| formula | symmetry | system | theory | result | experimental value |
|---|---|---|---|---|---|
| Fe2P | P-62m | - | AM05 | local spin moment on Fe 1.67 μ_B | ordered moment = 1.7 μB (single crystal, for Fe, 77 K, polarized neutron diffraction at liquid-nitrogen temperature) |
| RbBrF2 | P6_3/mmc | +0.75% shear, axes [0001] and [1-100] | HSE06+BSE | E_b^exc of the direct-exciton ground state 3.673 eV; E_X (lowest bright state) 3.072 eV | - |
| zirconium ruthenium nitride (Zr6RuN4) | Cmcm | - | DFT-r2SCAN | D(E_F) 0.39 per eV per atom | - |
| strontium iron titanium oxide (Sr5FeTi4O15) | C2/m | - | r²SCAN+U | density ρ 5.17 g/cm^3 | - |
| C2H4Sb4 | P2_1/c | under biaxial strain of -1% in the (010) plane | r²SCAN+D3(BJ) | volume 18 Å^3/atom | - |
| vanadium titanium zirconium nitride (V2TiZr2N5) | R3m | uniaxial [0001] strain of +1.5% | SG4 | DOS within ~0.2 eV of E_F 0.493 states/eV per atom; E(ε) − E(0) 2.008 meV atom⁻¹; uniaxial normal stress (compression negative) 4.843 GPa | - |
| Cd2SeS | P3m1 | superlattice, 2/2 stacking | DFT-r2SCAN | volume 27 Å^3/atom | - |
| Ni2Pd9Ag | P4/mmm | - | DFT-r2SCAN | net magnetization 0.4 μ_B/atom | - |
| intermetallic Sr3ScIn4 | P4/mmm | - | DFT-r2SCAN | PDOS(E_F) of strontium 4d orbitals per eV per atom of Sr 0.40; PDOS(E_F) of scandium 3d orbitals per eV per atom of Sc 0.93; PDOS(E_F) of indium 5s orbitals per eV per atom of In 0.039; PDOS(E_F) of indium 5p orbitals per eV per atom of In 0.50 | - |
| Gd2Hf2O7 | C2/m | - | DFT-r2SCAN | net magnetization 0.0 μ_B/atom | - |
| ilmenite FeTiO3 | R-3 | - | BEEF-vdW | formation energy from the elements -2.2 eV per atom | formation enthalpy = -1207.1 kJ/mol (298 K) |
| barium bismuth fluoride (BaBi2F12) | P1 | - | DFT-r2SCAN | refractive index with the optical electric field at polar angle 80° from the z-axis and azimuthal angle −175° from the x-axis 1.541; refractive index with the optical electric field at polar angle 85° from the z-axis and azimuthal angle 94° from the x-axis 1.559; refractive index with the optical electric field at polar angle 11° from the z-axis and azimuthal angle −25° from the x-axis 1.569 | - |